First-principles data

| formula | space group | case | method | computed band gap [eV] | experiment |
|---|---|---|---|---|---|
| cesium hexafluoroosmate(V) | No. 148 | - | r2SCAN meta-GGA | 2.28 | - |
| CuMgInTe3 | No. 8 | - | r2SCAN meta-GGA | 0.82 | - |
| beta-cadmium tellurite | - | using the r²SCAN-relaxed structure | HISS | 4.43 | CdTeO3 (phase not stated): band gap 3.9 eV (direct) |
| PtCuAl2 | No. 67 | - | r2SCAN meta-GGA | 0.00 | - |
| VTa2NbC4 | P4/mmm | on the lattice of TiTa2NbC4 | HSEsol | 0.00 | - |
| Sr2ZnTe3 | No. 62 | - | HSE06 hybrid DFT | 2.16 | - |
| tetragonal Na3PS4 | P-421c | - | MS2 | 2.86 | band gap 4.05 eV (powder, UV-vis diffuse reflectance) |
| CsCuGeF6 | No. 5 | - | HSE06 hybrid DFT | 3.64 | - |